Calculated properties

GGA-PBE predicts that tetragonal platinous sulfide (-1% equibiaxial strain in (001)) has a calculated direct band gap of 0.339 eV. Measurements on unstrained PtS (P42/mmc) find a band gap of 1.4 eV (powder, diffuse reflectance). GGA-PBEsol predicts that monoclinic GaAuS3 (C2/c) (at the lattice parameters of InAuS3) has a calculated direct band gap of 0.735 eV. LDA predicts that trigonal MgGeN2 (magnesium germanium nitride) (P3m1) (+0.8% equibiaxial strain in (0001)) has a calculated direct band gap of 0.157 eV. Experimentally, MgGeN2 (Pna21) has a band gap of 4.28 eV (film, optical transmittance). PBE+D3(BJ) gives tetragonal AlBAs2 (P-4m2) (+2% equibiaxial strain in (001)) a calculated direct band gap of 0.751 eV. LDA gives tetragonal Ga2AlSbAs2 (I-4m2) a calculated direct band gap of 0.147 eV. GW (G0W0 from PBE) predicts that trigonal B2NP (P3m1) (+1.5% equibiaxial strain in (0001)) has a calculated direct band gap of 1.783 eV. HSE06@PBE predicts that spinel dimagnesium silicate (+1.6% strain applied along the [001] axis) has a calculated direct band gap of 6.828 eV. In the lab, unstrained Mg2SiO4 (forsterite, Pnma) shows a band gap of 8.7 eV (300 K, normal-incidence specular reflectance). PBE0 predicts that monoclinic NbBr4 (niobium(IV) bromide) (C2/m) (+1.5% equibiaxial strain in (100)) has a calculated direct band gap of 2.498 eV. HSE06 predicts that Cs2RbGaF6 (Fm-3m) has a calculated direct band gap of 8.033 eV. GW (G0W0 from PBE) predicts that orthorhombic AgCuO (Cmme) (remark: doubtful: the step to a band edge, which was taken from another method's bands, may not hold here) has a calculated direct band gap of 0.867 eV. PBE0@PBE predicts that rhombohedral BiAlO3 (R3m) (-1.5% equibiaxial strain in (0001)) has a calculated direct band gap of 4.689 eV. PBE0@PBE predicts that NaSbF6 (Fm-3m) has a calculated direct band gap of 8.507 eV. r²SCAN predicts that rhombohedral CaCN2 (calcium carbodiimide) (R-3m) (at a pressure of 4 GPa) has a calculated direct band gap of 4.755 eV. GW (G0W0 from PBEsol) gives O3-NaScO2 (R-3m) (at 4 GPa) a calculated direct band gap of 7.269 eV. HSE06 predicts that layered perovskite distrontium titanate has a calculated direct band gap of 3.614 eV. GW (G0W0 from PBE) predicts that argutite (germanium(IV) oxide) has a calculated direct band gap of 3.701 eV. In the lab, it shows a band gap of 4.68 eV (rutile). GGA-PBE predicts that cubic HAlO2 (Pa-3) (+0.8% strain applied along the [001] axis) has a calculated direct band gap of 5.526 eV. WC gives rhombohedral GeS (germanium(II) sulfide) (R3m) (+2% strain applied along the [0001] axis) a calculated direct band gap of 0.336 eV. Experimentally, unstrained GeS (Pnma) has a smallest direct gap of 1.6 eV (single crystal, room-temperature absorption). PBE0@PBE predicts that tetragonal ordered CsCl0.5Br0.5 (P4mm) has a calculated direct band gap of 6.341 eV. HSE06@PBE predicts that scheelite lutetium orthoniobate (at a pressure of 5 GPa) has a calculated direct band gap of 6.010 eV. HSE06 gives trigonal Al2NP (P3m1) a calculated direct band gap of 0.190 eV. GW (G0W0 from PBEsol) predicts that orthorhombic BN (boron nitride) (Fmm2) (+0.5% equibiaxial strain in (010)) has a calculated direct band gap of 6.196 eV. When BN (hexagonal layered, P63/mmc) is measured, the smallest direct gap is 6.36 eV (film, 300 K, photocurrent excitation spectroscopy). GW (G0W0 from PBE) gives tetragonal ordered Mg0.5Cd0.5S (P-4m2) a calculated direct band gap of 3.337 eV. LDA predicts that tetragonal KLaTi2O6 (P4/mmm) (under biaxial strain of +3% in the (100) plane, other dimensions fixed) has a calculated direct band gap of 1.920 eV.